Simulation summary

Task: estimate the r2SCAN+D3(BJ) result for Nb2WMoSe8 (Pmm2).
Answer: V/N 21 Å³ per atom

Q: What does PBEsol give for TiCo2PtSi4 (Pm)?
A: The V/N is 13 Å³ per atom.

Task: estimate the r2SCAN result for Mg3PdAl3Si2 (P-62m).
Answer: V/N 17 Å³ per atom

Q: What does HSE03 give for Mg3ZnSeTe3 (Pm)?
A: The V/N is 31 Å³ per atom.

Q: What does r2SCAN+D3(BJ)-ATM give for C16H6F4N2O2 (P21/c) (2 GPa)?
A: The V/N is 9 Å³ per atom.
Measurements on C16H6F4N2O2 (P21/c) at ambient pressure find a volume of 10.29 Å³/atom (100 K, diffraction).

Q: What does PBEsol give for Au2TaSe (R-3m)?
A: The V/N is 20 Å³ per atom.

Task: estimate the r2SCAN result for In5GaP3Sb3 (P3m1) (uniaxially strained by -1.2% along [0001]).
Answer: V/N 29 Å³ per atom

Task: estimate the r2SCAN+U result for MnGeO2(BO3) (P21/c).
Answer: V/N 10 Å³ per atom